DFT results

We ran r2SCAN+rVV10 on LaIrSb$_{2}$ (Cmmm, no. 65) and found that its field gradient Vzz (Sb) is 27.1 ×10²¹ V/m² and its field gradient's asymmetry (Sb) is 0.30.

We ran PBEsol on B20 MnSi and found that its volume is 11.2 Å³ per atom. As measured, it has a volume of 11.82 Å³/atom (diffraction).